Simulation summary

orthorhombic ZrZnSi (space group Pnma); r2SCAN; shortest Zn–Si bond length 2.45 angstrom; shortest Zr–Si bond length 2.78 angstrom
tetragonal MgRhGa (space group I4mm); r2SCAN; intensity reflection coefficient at 450 nm 44 %; intensity reflection coefficient at 550 nm 43 %; intensity reflection coefficient at 633 nm 46 %; intensity reflection coefficient at 650 nm 47 %
tetragonal AgGaCl4 (space group I-4); r2SCAN+rVV10; heat of formation -1.2 eV/atom
CsBr3 (space group Pnma); r2SCAN+rVV10; distance to the convex hull 0.0 meV per atom; cohesive energy E_c 2.41 eV/atom; volumetric mass density 4.08 g/cc
FeB-type ThSi; r2SCAN; phonon energy at 50% accumulation of the 77 K electrical resistivity 10 meV
monoclinic NaCuAlF6 (space group C2/c); r2SCAN+U; distance to the convex hull 17 meV per atom; volumetric mass density 3.51 g/cc
CaLaSb (space group I4/mmm); r2SCAN+rVV10; Drude plasma frequency 2.27 eV; root mean square (RMS) electron velocity on the Fermi surface 3.74 ×10⁵ m/s; bulk resistivity × electron mean free path 36.2 ×10⁻¹⁶ Ω m²; minimum plasma frequency 0.98 eV; largest principal plasma frequency 2.70 eV; ρλ along the most favorable axis 25.6 ×10⁻¹⁶ Ω m²
La3Al2Si4 (space group C2/m); r2SCAN; reflection dip wavelength λ_dip 470 nm; reflectance at the dip 49 %
tetragonal Y4ZnAl (space group P4/mmm); PET-OMat-S (machine-learned potential); G_VRH 26.04 GPa; E_VRH 66.30 GPa; elastic tensor component C11 73.31 GPa; elastic tensor component C12 34.35 GPa; elastic tensor component C13 40.70 GPa; elastic tensor component C33 60.75 GPa
K5PS (space group P4/mmm); PET-OMat-S (machine-learned potential); G_VRH 10.15 GPa; E_VRH 25.19 GPa; elastic tensor component C11 32.55 GPa; elastic tensor component C12 6.66 GPa; elastic tensor component C13 10.96 GPa; elastic tensor component C33 24.31 GPa
bazirite (BaZrSi3O9); r2SCAN; average phonon frequency of the Ba atoms 82 cm-1; average phonon frequency of the Zr atoms 233 cm-1; average phonon frequency of the Si atoms 595 cm-1; average phonon frequency of the O atoms 499 cm-1
orthorhombic ordered RbI0.25Br0.75 (space group Cmmm); r2SCAN+rVV10; main component V_zz of the EFG tensor at I -1.20 ×10²¹ V/m²; I quadrupolar asymmetry parameter η_Q 0.98; I quadrupolar coupling magnitude 20.0 MHz; frequency of the uppermost I NQR line 5.32 MHz
Ba2ZnF8 (space group C2/m); r2SCAN; main component V_zz of the EFG tensor at Ba 9.79 ×10²¹ V/m²; Ba quadrupolar asymmetry parameter η_Q 0.32; Ba quadrupolar coupling magnitude 55.9 MHz; frequency of the uppermost Ba NQR line 28.4 MHz; main component V_zz of the EFG tensor at Zn -2.04 ×10²¹ V/m²; Zn quadrupolar asymmetry parameter η_Q 0.90
Mg2La–3C-SiC(001) interface; r2SCAN; areal energy density of the interface 1.28 J m-2
monoclinic BiHfZr2N4 (space group P2/m); vdW-DF3-opt1; volume 13 Å³/atom
monoclinic SrReO4Cl (space group C2/m); r2SCAN; hole effective mass along the c axis 0.77 m_e
monoclinic HfCl4 (space group P2/c); r2SCAN+rVV10; G 8.3 GPa; Young's modulus E 20.8 GPa; Poisson's ratio 0.25; volumetric mass density 3.97 g/cc; modulus of hydrostatic compression 13.0 GPa; universal anisotropy factor A_U 1.7; vs measured: density 3.9 g/cm³
ZnFeSnF6 (space group C2); r2SCAN+U; Weiss constant θ -1.0 K
CaLaAlSiN4 (space group Pca21); HSE06; volume 13 Å³/atom
tetragonal Mg3In2Sn (space group P4/mmm); r2SCAN; average QTAIM charge of Mg 1.44 e; average QTAIM charge of In -1.45 e; average QTAIM charge of Sn -1.41 e
tetragonal NaTbO2 (space group I41/amd); r2SCAN; O quadrupolar coupling magnitude 0.376 MHz; frequency of the uppermost O NQR line 0.100 MHz
hexagonal ThNiAl (space group P-62m), (10-10) slab, 12.0 Å film; HSE06; density of states within about 0.2 eV of the Fermi energy 0.471 states/eV per atom
tetragonal YCu2O4 (space group I41/a); HSE06; theoretical minimum direct band gap 1.90 eV
tetragonal FePt3 (space group I4/mmm), -1.5% biaxial strain in the (001) plane; r2SCAN+rVV10; theoretical energy gap 0.0 eV
trigonal NiGeF6 (space group P-31c), at 600 K; r2SCAN+U; ω at 50% κ_ph accumulation (100 nm grains) 78 cm-1; ω at 90% κ_ph accumulation (100 nm grains) 205 cm-1
rhombohedral MoO2 (space group R3m); r2SCAN+rVV10; volume 11 Å³/atom; vs measured: MoO2 (P21/c): volume 10.83 Å³/atom (diffraction)
rhombohedral Zr4Co2NiZn (space group R-3m); PBEsol; bulk modulus B 147 GPa
monoclinic VMoGe4 (space group C2/m); r2SCAN; elastic tensor component C46 -0.9 GPa
cubic Ni6Zn2C (space group Fm-3m); r2SCAN+rVV10; theoretical energy gap 0.0 eV
Zn0.63Sn0.29Al0.08O1.33 glass; r2SCAN+rVV10 (remark: a learned potential made the glass); gravimetric density 5.814 g/cc; elastic modulus 108.092 GPa; average cation coordination 4.788; mean bond distance 2.007 angstrom; E_form -1.772 eV/atom
monoclinic La2CuZrO6 (space group P21/m); r2SCAN; m_e* along a 1.7 m_e; conduction-band effective mass along b 1.7 m_e; conduction-band effective mass normal to the (001) plane 6.5 m_e
monoclinic LaPmBr5 (space group P21/m); HSE06 (remark: 4f levels left out); theoretical energy gap 0.9 eV